DFT-r2SCAN gives GaMn4Nb in F-43m an energy above hull of 163 meV/atom, a cohesive energy of 3.70 eV/atom, a states at Fermi level of 0.77 per eV per atom, an unenhanced Sommerfeld coefficient of 10.92 mJ/(mol K²) and a density of 7.86 g/cm³.

r²SCAN+rVV10 gives PaCe6S12 in R-3 an energy above hull of 20 meV/atom, a cohesive energy of 5.93 eV/atom, a states at Fermi level of 1.06 per eV per atom, an unenhanced Sommerfeld coefficient of 47.5 mJ/(mol K²), a density of 4.83 g/cm³ and a formation energy with spin-orbit coupling of -2.254 eV/atom.

PBEsol+DMFT gives CoFe2ScC in P4/mmm an electronic heat capacity coefficient γ of 30.875 mJ/(mol K²).

DFT-r2SCAN predicts that Sr2GdO4 in Pbam has an energy above hull of 80 meV/atom, a cohesive energy of 5.68 eV/atom, a states at Fermi level of 0.31 per eV per atom, an unenhanced Sommerfeld coefficient of 5.04 mJ/(mol K²) and a density of 5.85 g/cm³.

DFT-r2SCAN predicts that Zr4MgSe8 in C2/m has an energy above hull of 6 meV/atom, a cohesive energy of 5.00 eV/atom, a states at Fermi level of 0.38 per eV per atom, an unenhanced Sommerfeld coefficient of 11.7 mJ/(mol K²) and a density of 5.28 g/cm³.

PBEsol+DMFT predicts that Cu3Pt4Co in P1 has an electronic heat capacity coefficient γ of 66.032 mJ/(mol K²).

r²SCAN+rVV10 gives amorphous Se71As29 (remark: a learned potential made the glass) a vibrational entropy at 300 K of 5.17 k_B per atom and a zero-point energy of 25.5 meV/atom.

r²SCAN+rVV10 gives amorphous B21H12Si67 (2.285 g/cm3) (remark: a learned potential made the glass) a vibrational entropy at 300 K of 1.98 k_B per atom and a zero-point energy of 90.6 meV/atom.

DFT-r2SCAN gives Zn8LaCa3 in R3m an energy above hull of 48 meV/atom, a cohesive energy of 2.12 eV/atom, a states at Fermi level of 0.49 per eV per atom, an unenhanced Sommerfeld coefficient of 13.8 mJ/(mol K²) and a density of 5.41 g/cm³.

PBEsol+DMFT predicts that V4Mo in R-3m has an electronic heat capacity coefficient γ of 22.425 mJ/(mol K²).

PBEsol+DMFT gives Co2RhSc3 in I4/mmm (I4/mmm ordering, 56% unlike pairs) an electronic heat capacity coefficient γ of 8.910 mJ/(mol K²).

DFT-r2SCAN predicts that GaPt8Ni2 in C2/m has an energy above hull of 54 meV/atom, a cohesive energy of 5.43 eV/atom, a states at Fermi level of 0.80 per eV per atom, an unenhanced Sommerfeld coefficient of 20.7 mJ/(mol K²), a density of 18.21 g/cm³ and a formation energy with spin-orbit coupling of -0.176 eV/atom.

DFT-r2SCAN gives NiRh5Pt4 in P4/mmm an energy above hull of 44 meV/atom, a cohesive energy of 5.47 eV/atom, a states at Fermi level of 1.35 per eV per atom, an unenhanced Sommerfeld coefficient of 31.8 mJ/(mol K²), a density of 15.93 g/cm³ and a formation energy with spin-orbit coupling of -0.016 eV/atom.

PET-OMAD-S (machine-learned potential) predicts that Ba2ZrSnO6 in Fm-3m has a lowest optical phonon at the zone centre (negative if imaginary) of 40.66 cm⁻¹, a mean linear thermal expansion coefficient at 300 K of 8.302 10⁻⁶/K, a mean Grüneisen parameter at 300 K of 1.562, a heat capacity at constant pressure at 300 K of 210.6 J/(mol K) and an entropy at 298.15 K of 251.4 J/(mol K).

DFT-r2SCAN predicts that Ag2CuPO4 in P1 has an isochoric heat capacity (50 K) of 52.8 J/(mol K), an isochoric heat capacity (100 K) of 91.2 J/(mol K), an isochoric heat capacity (200 K) of 129.6 J/(mol K), an isochoric heat capacity (298 K) of 152.0 J/(mol K), an isochoric heat capacity (600 K) of 181.6 J/(mol K) and an isochoric heat capacity (1000 K) of 192.0 J/(mol K).

DFT-r2SCAN gives CdRh2Ca2 in Immm an energy above hull of 0.0 meV/atom, a cohesive energy of 3.65 eV/atom, a states at Fermi level of 0.57 per eV per atom, an unenhanced Sommerfeld coefficient of 6.70 mJ/(mol K²) and a density of 6.14 g/cm³.

DFT-r2SCAN gives IrY3Si3 in C2/m an energy above hull of 0.0 meV/atom, a cohesive energy of 5.79 eV/atom, a states at Fermi level of 0.49 per eV per atom, an unenhanced Sommerfeld coefficient of 7.98 mJ/(mol K²), a density of 6.38 g/cm³ and a formation energy with spin-orbit coupling of -1.001 eV/atom.

r²SCAN, harmonic, at constant volume gives Sr3TaAs3O in Pnma a harmonic heat capacity at 298 K by r2SCAN of 184.8 J/(mol K).

PBEsol+DMFT gives MoP in P-6m2 an electronic heat capacity coefficient γ of 2.006 mJ/(mol K²). Experimentally, it has a Sommerfeld coefficient of 2.38 mJ/(mol K²) (from the heat capacity, on a single crystal).

PBEsol+DMFT gives InNi3 in P63/mmc (ε_biax = +4.5% in the (11-20) plane, all other strains zero) an electronic heat capacity coefficient γ of 30.144 mJ/(mol K²). In the lab, InNi3 (P63/mmc) shows a Sommerfeld coefficient of 51.6 mJ/(mol K²) (with the phonons' share taken from Ni₃Sn, at a low temperature, from the heat capacity, on a sintered polycrystal).

DFT-r2SCAN predicts that Hf2Ni9Sn in P4/mmm has an energy above hull of 10 meV/atom, a cohesive energy of 5.19 eV/atom, a states at Fermi level of 0.15 per eV per atom, an unenhanced Sommerfeld coefficient of 4.2 mJ/(mol K²), a density of 11.06 g/cm³ and a formation energy with spin-orbit coupling of -0.372 eV/atom.

PBEsol+DMFT gives RuMn4Nb5 in P4/mmm an electronic heat capacity coefficient γ of 13.17 mJ/(mol K²).

DFT-r2SCAN gives Zn6HfSc5 in Cmmm an energy above hull of 14 meV/atom, a cohesive energy of 3.31 eV/atom, a states at Fermi level of 0.69 per eV per atom, an unenhanced Sommerfeld coefficient of 19.4 mJ/(mol K²), a density of 6.01 g/cm³ and a formation energy with spin-orbit coupling of -0.368 eV/atom.

r²SCAN, harmonic, at constant volume gives ordered Sn0.5Ge0.25Si0.25 in I-42d a harmonic heat capacity at 298 K by r2SCAN of 23.0 J/(mol K).